## C2H2N4O3 (space group P2_1/c)
r²SCAN+rVV10 results
nearest neighbours (H–N): 1.02 Å
nearest neighbours (O–N): 1.22 Å
nearest neighbours (C–O): 1.23 Å
nearest neighbours (C–N): 1.30 Å

## Ti3GeO (space group Cmcm)
r²SCAN results
quadrupole coupling size (O): 1.54 MHz
highest NQR line (O): 0.452 MHz

## Cs2AgAuTiS4 (space group C222), external pressure of 1.5 GPa
r²SCAN results
remark: without LO-TO splitting
highest zone-center phonon frequency: 408 cm-1

## CaMg2Zn9 (space group R-3m)
r²SCAN results
interband ε2 (3 eV): 12
interband ε2 (5 eV): 2.9

## Ca4TaNbN6 (space group C2)
SevenNet-l3i5 (machine-learned potential) results
formation energy: -1.20 eV/atom

## Sc2CoCuSn2 (space group P3m1)
DFT-LDA results
shear modulus: 50 GPa
Young's modulus: 130 GPa

## LaRu2Si2B (space group P4/mmm), using the LaRu2Al2B cell parameters
HSE results
calculated band gap: 0.00 eV

## Y2Pt3AlSi4 (space group P-4m2), Sc(Y) defect, site fraction 1/8
r²SCAN results
density of states within about 0.4 eV of the Fermi level: 0.261 states/eV per atom

## Li4PdZrO6 (space group C2)
r²SCAN shifted to the HSE06 gap results
refractive index at 589 nm (perpendicular to the ab plane): 2.19
refractive index at 589 nm (along a): 2.31
refractive index at 589 nm (along b): 2.32

## amorphous GeSiTe (atomic ratio Ge:Si:Te = 26:39:35)
r²SCAN+rVV10 results
remark: a learned potential made the glass
density: 4.42 g/cm³

## La12Fe5C15 (space group P-62m)
r²SCAN results
electrons per atom (filled shells, C 2p): 3.1
band centre from the Fermi level (filled shells, C 2p): -3.41 eV

## Rb2NaHoF6 (space group I4/m), Rb vacancy, in the growth that favours it most
r²SCAN with HSE06 band edges results
remark: further charges may be stable
formation energy with Fermi level at valence band top (charge 0): 1.15 eV
formation energy with Fermi level at valence band top (charge -1): 3.65 eV

## cubic C(110) covered by SrF2(110), coincidence cell 2
r²SCAN+rVV10 results
shortest distance across: 2.98 Å

## Fe3Rh4Cu (space group R-3m)
r²SCAN results
log moment slope with log volume: 0.26
hydrostatic bulk modulus: 216 GPa

## NiSnSe (space group P2_13), (211) surface plane, spin-unpolarized
r²SCAN+rVV10 results
surface energy: 1.02 J/m2

## SiTe (space group Cm)
r²SCAN + spin-orbit coupling results
remark: The undoped crystal's own electrons and holes change the coefficient by 10 μV/K or more up to 10¹⁸ per cm³ at 600 K and up to 10¹⁹ at 900 K, and the second set's often at heavier doping and lower temperature too. Those values, of which some even have their sign reversed, hang on the gap, and on giving electrons and holes the same relaxation time. r2SCAN usually makes a gap too narrow. HSE06 gives these bands a gap of 0.92 eV
undoped Seebeck coefficient (600 K): -101 μV/K
undoped Seebeck coefficient (900 K): -87 μV/K

## SrCaGe2N4 (space group I-4)
r²SCAN results
remark: signs depend on the cell's orientation
electrons' part of the Pockels coefficient (r63): -1.33 pm/V
electrons' part of the Pockels coefficient (r41): -1.44 pm/V
electrons' part of the Pockels coefficient (r51): 0.05 pm/V
electrons' part of the Pockels coefficient (r13): 0.05 pm/V

## L10 FePt (space group P4/mmm), [100] axis strained uniaxially by +2%
r²SCAN+SOC results
net magnetic moment: 1.79 μB/atom
expt.: unstrained FePt (P4/mmm): net moment 1.7 μB/atom

## NbCoNi4 (space group F-43m)
r²SCAN results
field gradient Vzz (Nb): 0.00 ×10²¹ V/m²
field gradient Vzz (Co): 0.00 ×10²¹ V/m²
field gradient Vzz (Ni): -1.64 ×10²¹ V/m²
field gradient's asymmetry (Ni): 0.00
quadrupole coupling size (Ni): 6.43 MHz
highest NQR line (Ni): 3.22 MHz

## YZn13 (space group Fm-3c)
r²SCAN results
remark: metallic, and in good metals electrons carry most of the heat
bulk over shear modulus: 2.24
longitudinal sound speed: 4.59 km/s
transverse sound speed: 2.43 km/s
mean sound speed: 2.71 km/s
Debye temperature: 325 K
minimum lattice thermal conductivity: 0.85 W/(m K)

## CsK2TaPo4 (space group I-42m)
r²SCAN+rVV10 results
hole mass (in the ab plane): 0.73 m_e
hole mass (along c): 0.63 m_e

## ScPdZn11 (space group C2/m)
r²SCAN results
field gradient Vzz (Sc): -0.71 ×10²¹ V/m²
field gradient's asymmetry (Sc): 0.07
quadrupole coupling size (Sc): 3.76 MHz
highest NQR line (Sc): 0.805 MHz
field gradient Vzz (Pd): -1.06 ×10²¹ V/m²
field gradient's asymmetry (Pd): 0.03

## Sr(IO3)2 (space group P-1)
r²SCAN results
elastic constant (C24): -3.9 GPa
elastic constant (C25): -0.5 GPa
elastic constant (C26): 7.4 GPa
elastic constant (C34): 3.9 GPa
elastic constant (C35): -0.1 GPa
elastic constant (C36): -3.1 GPa

## Zr4InGeC2 (space group P-6m2)
r²SCAN results
permittivity at 633 nm (ε1): 2.2
permittivity at 633 nm (ε2): 18